Calculated properties

At the r²SCAN level, Co₂TaMg (space group P4/mmm, No. 123) shows a B0 of 116 GPa.
According to r²SCAN, Sr2MgGa3Ge4 (space group P-4m2) has a B0 of 56 GPa.
At the r²SCAN level, Rb3MgH5 (space group I4/mcm) shows a B0 of 14 GPa.
According to GGA-PBEsol, ordered Mg₀.₅Cd₀.₅As₂ (space group F222, No. 22) has a B0 of 43 GPa.
According to r²SCAN+rVV10, Bi₅In₄Ba₅ (space group P4nc, No. 104) has a B0 of 34 GPa.
According to r²SCAN, Hf4C2PS (space group P-6m2) has a B0 of 187 GPa.
According to r²SCAN, RuThH₆ (space group R3̄m, No. 166) has a B0 of 105 GPa.
According to r²SCAN+rVV10, CuBiLa₂Se₅ (space group Cmc2₁, No. 36) has a B0 of 70 GPa.
According to PET-OMAD-S (machine-learned potential), SrBa₂SeO₆ (space group Fm3̄m, No. 225) has a B0 of 113 GPa.
According to r²SCAN, Ga₂Mo₂C (space group P6₃/mmc, No. 194) has a B0 of 166 GPa. Measurements on it find a bulk modulus of 139 GPa (synchrotron X-ray diffraction in a diamond anvil cell).
At the r²SCAN level, ordered Zr₀.₈Ti₀.₂In (space group P4/mmm, No. 123) shows a B0 of 99 GPa.
At the r²SCAN level, AgCaTeF (space group P4/nmm, No. 129) shows a B0 of 58 GPa.